First-principles data

[DD-r2SCANH] HgAlSBr (Cm), on the lattice of HgAlSeBr: calculated E_gap = 2.89 eV
[r²SCAN] Na4ScIn3Si8O24 (C2): calculated E_gap = 4.83 eV
[HSE06] vanadium(II) selenide (VSe) (P63/mmc): calculated E_gap = 2.69 eV
[r²SCAN] HgSiSb2 (I-42d): calculated E_gap = 0.00 eV
[HSE06] rocksalt magnesium monoxide: calculated E_gap = 6.54 eV; vs measured: band gap 7.8 eV
[DD-PBE0+SOC] calcium lutetium oxide CaLu2O4 (Cmcm): calculated E_gap = 5.51 eV
[r²SCAN] Ga3AlBAs5 (Imm2): calculated E_gap = 0.83 eV
[GLLB-SC] SnGe3S3Te (Pm): calculated E_gap = 0.82 eV
[HSE06 with spin-orbit coupling] GeS (R-3m): calculated E_gap = 0.40 eV; vs measured: GeS (orthorhombic): band gap 1.6 eV (indirect)
[r²SCAN] yttrium cobalt aluminum silicide Y2CoAl4Si2 (I4/mmm): calculated E_gap = 0.00 eV
[HSE06] Li2CrOF5 (Cm): calculated E_gap = 4.34 eV
[HSE06] Cu(CO)(HSO4) (P21/c): calculated E_gap = 5.07 eV
[r²SCAN] ScHf2 (C2/c): calculated E_gap = 0.00 eV
[HSE06] YCo2SiB (I4mm): calculated E_gap = 0.00 eV
[PBE0] hafnium zirconium oxide HfZr3O8 (I-42m): calculated E_gap = 6.62 eV
[HSE06] MgAg2SiSe4 (I-42m): calculated E_gap = 1.78 eV
[HSE06] titanium niobium oxide TiNb3O6 (R-3): calculated E_gap = 1.37 eV
[r2SCAN+D3(BJ)] Y4O2IBr3 (Cm) (remark: doubtful: the gap is so narrow that the bands may be crossed or inverted): calculated E_gap = 0.13 eV
[HSE06] disilicon hexaiodide (SiI3) (R-3): calculated E_gap = 3.69 eV
[HSE06] Fe2GeO5 (Pmc21): calculated E_gap = 3.62 eV
[HISS] ZrW2S2Se4 (C2): calculated E_gap = 0.00 eV
[HISS] NiTeSe (P3m1), with the lattice vectors of PdTeSe: calculated E_gap = 0.00 eV
[HSE06] KIrTe2 (P63/mmc): calculated E_gap = 1.43 eV
[MGGAC] Ta2Sn3SSe9 (P3m1): calculated E_gap = 0.00 eV
[HSE06] potassium lanthanum plutonium selenide K2LaPuSe4 (P2/m): calculated E_gap = 2.10 eV
[G0W0 with spin-orbit coupling] rubidium lanthanum fluoride Rb3LaF6 (P21/c): calculated E_gap = 10.15 eV
[HSE06] cesium palladium telluride Cs2PdTe2 (Immm), (100)-oriented surface, 6.1 Å thick film: calculated E_gap = 0.00 eV
[HSEsol] LaAgSbF (P4/nmm) (remark: doubtful: the gap is so narrow that the bands may be crossed or inverted): calculated E_gap = 0.13 eV
[r²SCAN] SbAl4PAs4 (Imm2), at 8 GPa: calculated E_gap = 0.00 eV
[HSE06] calcium beryllium phosphide CaBe5P4 (P21/c): calculated E_gap = 1.24 eV
[HSE06] α-PbO2-type germanium(IV) oxide, shear strain of +3% between the [010] and [100] directions: calculated E_gap = 4.01 eV; vs measured: unstrained GeO2 (rutile, P42/mnm): band gap 4.6 eV
[HSE06] AuTeO4 (C2/m): calculated E_gap = 1.43 eV